Computed values

Within DFT (r2SCAN), SrSb2SnO6 (space group #146) (remark: doubtful) is found to have a softest optical mode frequency at q = 0 (negative if unstable) of 27.68 1/cm, an average high-frequency dielectric constant of 3.551, a directionally averaged long-wavelength refractive index of 1.884 and a refractive index difference n_e − n_o of -0.048.

ZrSc2Sr3As6 (space group #12) was studied in hybrid DFT (HSE06), where its calculated electronic band gap equals 0.0 eV.

Within DFT (PBEsol), Cd3SSeTe (space group #8) is found to have an average volume per atom of 29 Å3/atom.

Within AM05, In4PdNi2 (space group #166) is found to have a formation energy per atom of -0.1 eV per atom.

rhombohedral CaCO3 (21-34) deposited on SiC (110) [F-43m] was studied in r2SCAN+rVV10 with HSE06 band edges, where its E_v(CaCO3) - E_v(SiC) equals -2.49 eV and its E_c(CaCO3) - E_c(SiC) equals 2.42 eV.

Cu6WSiS8 (space group P63mc) was studied in DFT (r2SCAN), where its F_vib including zero-point energy at 50 K equals 41 meV/atom, its F_vib including zero-point energy at 100 K equals 38 meV/atom, its F_vib including zero-point energy at 200 K equals 22 meV/atom, its F_vib including zero-point energy at 298 K equals -3 meV/atom, its F_vib including zero-point energy at 600 K equals -122 meV/atom and its F_vib including zero-point energy at 1000 K equals -338 meV/atom.

AgNi4Zr (space group #216) (biaxially strained by +1.2% in the (001) plane) was studied in DFT (r2SCAN), where its density equals 9.138 g cm⁻³, its average distance from each atom to its closest neighbor equals 2.521 Å, its minimum distance from Ni to its nearest neighbors equals 2.386 Å, its maximum distance from Ni to its first-shell neighbors equals 2.436 Å and its strain perpendicular to the (001) plane equals -1.083 %.

CdCN2 (space group #166) (uniaxial [11-20] strain of -0.75%) was studied in mTASK, where its calculated electronic band gap equals 3.6 eV.

Within r2SCAN+rVV10, TaCr2S6 (space group #12) is found to have a largest magnetic moment from the spin density integrated over an atomic sphere of 2.41 μB.

A random solid solution of In3.5Ga3.5Te10 (space group #155) was studied in r2SCAN+rVV10, where its average In–Ga bond length equals 2.63 Å, its average In–Te bond length equals 2.82 Å and its average Ga–Te bond length equals 2.65 Å.

Within DFT (r2SCAN), Ag2BaS2 (space group #164) is found to have a m_e* (DOS) of 0.22 m_0, an effective density of states in the conduction band at 300 K of 2.5e+18 cm⁻³, an energy offset of the second conduction band from the first of 1.63 eV, a hole eff. mass of 0.86 m_0, a density of states effective mass of holes of 1.6 m_0 and an effective DOS N_v (T = 300 K) of 5.1e+19 cm⁻³.

Within DFT (r2SCAN), ZnRuLa2 (space group #11) is found to have a formation energy per atom of -0.3 eV per atom.

quaternary Heusler SnNiCoMn (space group #216) was studied in DFT (r2SCAN), where its largest atomic magnetic moment equals 3.80 μB, its net magnetization equals 1.26 T, its spin polarization ratio at the Fermi energy (absolute value) equals 48 % and its E(lowest non-FM order) − E(FM) equals 104 meV per magnetic atom. In experiments on it, the saturation moment per atom is 1.2 μB (5 K, magnetisation isotherm to 50 kOe).

Within DFT (r2SCAN), Ru2PrB2 (space group #70) is found to have a Pr 5d projected DOS at the Fermi level (states/eV per Pr atom) of 0.29, a Ru 4d projected DOS at the Fermi level (states/eV per Ru atom) of 0.59 and a B 2p projected DOS at the Fermi level (states/eV per B atom) of 0.18.

Fe2Cs3F9 (space group #194) was studied in r2SCAN+U, where its compression modulus equals 25 GPa.

IrNiTi2 (space group #69) was studied in DFT (r2SCAN), where its unscreened free-carrier plasma energy ħω_p equals 3.69 eV, its unscreened plasma energy (minimum over polarisation directions) equals 3.60 eV, its lowest plasmon frequency equals 14.46 eV, its solar-weighted absorptance of an optically thick sample equals 45 %, its visible light transmittance of a 10 nm film equals 25 % and its spectral extent of optical hyperbolicity equals 0.00 eV.